With DFT-r2SCAN, we obtain for orthorhombic As3CoHf5 (#62) an E_hull of 0.0 meV per atom, an energy of cohesion of 5.95 eV/atom, a N(E_F) of 0.37 per eV per atom, a bare linear specific-heat coefficient γ_b of 7.83 mJ/(mol K²), a density of 11.82 g/cm³ and a formation enthalpy with spin-orbit coupling of -0.937 eV/atom.
With DFT-r2SCAN, we obtain for Mn2Pd4Pt3 (C2/m) an E_hull of 34 meV per atom, an energy of cohesion of 4.80 eV/atom, a N(E_F) of 0.90 per eV per atom, a bare linear specific-heat coefficient γ_b of 19.08 mJ/(mol K²), a density of 13.82 g/cm³ and a formation enthalpy with spin-orbit coupling of -0.357 eV/atom.
Calculations on hexagonal GeIrTi (#190) with DFT-r2SCAN yield an E_hull of 0.0 meV per atom, an energy of cohesion of 6.01 eV/atom, a N(E_F) of 0.42 per eV per atom, a bare linear specific-heat coefficient γ_b of 2.97 mJ/(mol K²), a density of 11.2 g/cm³ and a formation enthalpy with spin-orbit coupling of -0.779 eV/atom.
Calculations on tetragonal La5Sr (#123) with DFT-r2SCAN yield an E_hull of 15 meV per atom, an energy of cohesion of 3.56 eV/atom, a N(E_F) of 0.79 per eV per atom, a bare linear specific-heat coefficient γ_b of 11.10 mJ/(mol K²) and a density of 5.25 g/cm³.
With DFT-r2SCAN, we obtain for orthorhombic PtSn (#62) an E_hull of 77 meV per atom, an energy of cohesion of 5.00 eV/atom, a N(E_F) of 0.22 per eV per atom, a bare linear specific-heat coefficient γ_b of 1.04 mJ/(mol K²), a density of 13.31 g/cm³ and a formation enthalpy with spin-orbit coupling of -0.488 eV/atom. Experimentally, PtSn (niggliite, nickeline group, P63/mmc) has a density of 13.18 g/cm³. Experimentally, PtSn (P63/mmc) has a formation enthalpy of -0.607 eV per atom (at 298 K, by direct calorimetry).
Calculations on tetragonal CuNi9Ta2 (#123) with DFT-r2SCAN yield an E_hull of 14 meV per atom, an energy of cohesion of 5.35 eV/atom, a N(E_F) of 0.44 per eV per atom, a bare linear specific-heat coefficient γ_b of 12.6 mJ/(mol K²), a density of 11.41 g/cm³ and a formation enthalpy with spin-orbit coupling of -0.217 eV/atom.
With DFT-r2SCAN, we obtain for rhombohedral Ag9Ca2Sn (#166) an E_hull of 126 meV per atom, an energy of cohesion of 2.87 eV/atom, a N(E_F) of 0.31 per eV per atom, a bare linear specific-heat coefficient γ_b of 8.9 mJ/(mol K²), a density of 7.74 g/cm³ and a formation enthalpy with spin-orbit coupling of -0.097 eV/atom.
With DFT-r2SCAN, we obtain for pyrite-type CuSe2 an E_hull of 9 meV per atom, an energy of cohesion of 3.11 eV/atom, a N(E_F) of 0.57 per eV per atom, a bare linear specific-heat coefficient γ_b of 4.02 mJ/(mol K²) and a density of 6.38 g/cm³.
With DFT-r2SCAN, we obtain for trigonal Ir2O6Sc (#162) an E_hull of 110 meV per atom, an energy of cohesion of 5.52 eV/atom, a N(E_F) of 0.45 per eV per atom, a bare linear specific-heat coefficient γ_b of 9.63 mJ/(mol K²), a density of 8.56 g/cm³ and a formation enthalpy with spin-orbit coupling of -1.626 eV/atom.
With DFT-r2SCAN, we obtain for monoclinic TiW (#11) an E_hull of 79 meV per atom, an energy of cohesion of 6.30 eV/atom, a N(E_F) of 1.34 per eV per atom, a bare linear specific-heat coefficient γ_b of 6.32 mJ/(mol K²), a density of 11.93 g/cm³ and a formation enthalpy with spin-orbit coupling of 0.034 eV/atom.
Calculations on tetragonal CsTe4Yb (#125) with r2SCAN+rVV10 yield an E_hull of 0.0 meV per atom, an energy of cohesion of 3.22 eV/atom, a N(E_F) of 0.58 per eV per atom, a bare linear specific-heat coefficient γ_b of 8.22 mJ/(mol K²), a density of 6.17 g/cm³ and a formation enthalpy with spin-orbit coupling of -1.047 eV/atom.
With DFT-r2SCAN, we obtain for orthorhombic Pt2Rh2Y5 (#64) an E_hull of 29 meV per atom, an energy of cohesion of 5.76 eV/atom, a N(E_F) of 0.51 per eV per atom, a bare linear specific-heat coefficient γ_b of 10.89 mJ/(mol K²), a density of 8.42 g/cm³ and a formation enthalpy with spin-orbit coupling of -0.980 eV/atom.
With DFT-r2SCAN, we obtain for orthorhombic Mn6P5Zr3 (#59) an E_hull of 97 meV per atom, an energy of cohesion of 4.67 eV/atom, a N(E_F) of 0.50 per eV per atom, a bare linear specific-heat coefficient γ_b of 16.4 mJ/(mol K²) and a density of 6.37 g/cm³.
With DFT-r2SCAN, we obtain for tetragonal Cu2SnTi (#123) an E_hull of 64 meV per atom, an energy of cohesion of 4.05 eV/atom, a N(E_F) of 0.42 per eV per atom, a bare linear specific-heat coefficient γ_b of 3.92 mJ/(mol K²), a density of 7.93 g/cm³ and a formation enthalpy with spin-orbit coupling of -0.119 eV/atom.
With DFT-r2SCAN, we obtain for orthorhombic AlIr2La2Mg (#72) an E_hull of 36 meV per atom, an energy of cohesion of 5.30 eV/atom, a N(E_F) of 0.62 per eV per atom, a bare linear specific-heat coefficient γ_b of 8.76 mJ/(mol K²), a density of 8.96 g/cm³ and a formation enthalpy with spin-orbit coupling of -0.720 eV/atom.
With DFT-r2SCAN, we obtain for tetragonal Ru2VY (#123) an E_hull of 84 meV per atom, an energy of cohesion of 5.61 eV/atom, a N(E_F) of 0.65 per eV per atom, a bare linear specific-heat coefficient γ_b of 6.12 mJ/(mol K²) and a density of 8.69 g/cm³.
With DFT-r2SCAN, we obtain for orthorhombic BaGe2Pt (#63) an E_hull of 54 meV per atom, an energy of cohesion of 4.62 eV/atom, a N(E_F) of 0.34 per eV per atom, a bare linear specific-heat coefficient γ_b of 3.16 mJ/(mol K²), a density of 8.45 g/cm³ and a formation enthalpy with spin-orbit coupling of -0.742 eV/atom.
Calculations on L12 InPt3 with DFT-r2SCAN yield an E_hull of 0.0 meV per atom, an energy of cohesion of 5.29 eV/atom, a N(E_F) of 0.78 per eV per atom, a bare linear specific-heat coefficient γ_b of 7.32 mJ/(mol K²), a density of 17.97 g/cm³ and a formation enthalpy with spin-orbit coupling of -0.402 eV/atom. As measured, InPt3 (Pm-3m) has a Sommerfeld coefficient of 8.28 mJ/(mol K²) (Cu3Au type) and a density of 18.33 g/cm³ (yixunite).
With DFT-r2SCAN, we obtain for hexagonal AlNi12Ti2V (#187) an E_hull of 5 meV per atom, an energy of cohesion of 4.99 eV/atom, a N(E_F) of 0.18 per eV per atom, a bare linear specific-heat coefficient γ_b of 6.9 mJ/(mol K²) and a density of 8.19 g/cm³.
Calculations on orthorhombic Sn3Sr2Zn5 (#72) with DFT-r2SCAN yield an E_hull of 20 meV per atom, an energy of cohesion of 2.46 eV/atom, a N(E_F) of 0.27 per eV per atom, a bare linear specific-heat coefficient γ_b of 6.5 mJ/(mol K²), a density of 6.20 g/cm³ and a formation enthalpy with spin-orbit coupling of -0.389 eV/atom.
With DFT-r2SCAN, we obtain for monoclinic Cu2InS2Te (#9) an E_hull of 31 meV per atom, an energy of cohesion of 3.49 eV/atom, a N(E_F) of 0.50 per eV per atom, a bare linear specific-heat coefficient γ_b of 7.14 mJ/(mol K²), a density of 5.36 g/cm³ and a formation enthalpy with spin-orbit coupling of -0.425 eV/atom.
Calculations on orthorhombic Al2Fe3Si4 (#63) with DFT-r2SCAN yield an E_hull of 26 meV per atom, an energy of cohesion of 4.68 eV/atom, a N(E_F) of 0.17 per eV per atom, a bare linear specific-heat coefficient γ_b of 3.51 mJ/(mol K²) and a density of 5.06 g/cm³.
Calculations on orthorhombic Ni4PtZn3 (#51) with DFT-r2SCAN yield an E_hull of 72 meV per atom, an energy of cohesion of 3.81 eV/atom, a N(E_F) of 0.70 per eV per atom, a bare linear specific-heat coefficient γ_b of 13.28 mJ/(mol K²), a density of 10.82 g/cm³ and a formation enthalpy with spin-orbit coupling of -0.218 eV/atom.
Calculations on AuSn4Sb (Cmcm) with DFT-r2SCAN yield an E_hull of 118 meV per atom, an energy of cohesion of 3.11 eV/atom, a N(E_F) of 0.43 per eV per atom, a bare linear specific-heat coefficient γ_b of 6.12 mJ/(mol K²), a density of 8.32 g/cm³ and a formation enthalpy with spin-orbit coupling of 0.059 eV/atom.